crystal & symmetry & system & experiment & theory & remark & result \\
\hline
C1 N1 Na1 O1 & R3m & at p = 5 GPa & - & HSE06@PBE & - & calculated band gap 6.1 eV \\
Ge1 Mn2 O4 & I4̄2d & - & - & GGA-PBEsol & - & largest atomic moment 3.76 μB; magnetisation 0.00 T; lead of parallel spins over the best other order -159 meV per magnetic atom \\
Os1 Se1 Si1 & P2₁/c & - & - & r²SCAN & - & calculated band gap 0.8 eV \\
PdZnAl6 & Pmmm & - & - & GGA-PBEsol & - & density of states within about 0.2 eV of the Fermi level 0.345 states/eV per atom \\
Sr2La2P3H & R-3m & - & - & HSE & - & calculated band gap 0.9 eV \\
H1 N1 Sr1 & R3m & - & - & r2SCAN+rVV10 & - & volume 14 Å³ per atom \\
spinel MgFe₂O₄ & - & - & density = 4.51 g/cm³ (spinel, calculated from cell), a = 8.36 Å (spinel, inversion 0.90) & GGA-PBEsol & not the ground state & density 4.484 g/cm³; mean distance to the nearest neighbour 1.985 Å; lattice constant a 8.399 Å; mean distance from the Fe site to its 6 nearest neighbours 2.015 Å \\
Cu2 La1 & P6/mmm & - & volume = 20.81 Å³/atom (diffraction) & GGA-PBEsol & - & volume 20 Å³ per atom \\
I2 S1 Sn2 & C2/m & - & I2 S1 Sn2 (α, monoclinic): density = 5.21 g/cm³ & r2SCAN+rVV10 & - & density 4.52 g/cm³; energy above competing phases 125 meV/atom; cohesive energy 2.99 eV/atom \\
Mo1 Re1 S4 & Pmmn & sheet, 2-layer & - & PBE+D3(BJ) & - & cleavage energy 0.6 J/m² \\
Pb1 Pd1 Y1 & P6̄2m & - & - & GGA-PBEsol & - & mean linear thermal expansion at 300 K in the full quasi-harmonic approximation by PBEsol 14.7 10⁻⁶/K; share of the other modes' expansion at 300 K that stiffening modes cancel, by PBEsol 0.0 % \\
Bi1 Cu1 O2 & C2/m & - & - & GGA-PBEsol & - & volume 17 Å³ per atom \\
HfZrTi2N4 & P4/mmm & - & - & TPSS & - & formation energy -1.8 eV per atom \\
NaScRuH6 & F-43m & - & - & r²SCAN & - & formation energy -0.5 eV per atom \\
InAlN2 & R-3m & - & - & r²SCAN & - & mean electron effective mass 0.20 electron masses \\
Mo2 O11 Ta2 & R3̄m & sheet, 1 monolayer & - & CHGNet 0.3.0+D3(BJ) (machine-learned potential) & - & cleavage energy 0.5 J/m² \\
CsBrCl & I4/mmm & - & - & r²SCAN & - & density 3.28 g/cm³; energy above competing phases 5 meV/atom; cohesive energy 2.65 eV/atom \\
Bi1 Br2 O2 Y1 & Pmma & - & - & r2SCAN+rVV10 & - & hole self-trapping energy 0.05 eV; depth of the self-trapped hole's level 0.83 eV \\
wurtzite GeC & - & (0001) biaxial strain, ε = +1% & - & WC & - & calculated smallest direct gap 2.528 eV \\
rock-salt CaSe & Fm-3m & at 1 GPa & - & LDA & - & hole mass (harmonic mean over directions) 0.363 m_e \\
Bi1 Cl1 & C2/m & - & - & HSE & - & calculated band gap 0.8 eV \\
Cd1 Ge5 Te6 & Cm & - & - & r2SCAN+rVV10 & - & volume 27 Å³ per atom \\
fcc Cu & - & - & - & r²SCAN & - & density of states within about 0.2 eV of the Fermi level 0.283 states/eV per atom; mean Fermi velocity 11.52 10⁵ m/s \\
Al1 Ca1 Zn1 & Pnma & - & - & r²SCAN & - & volume 21 Å³ per atom \\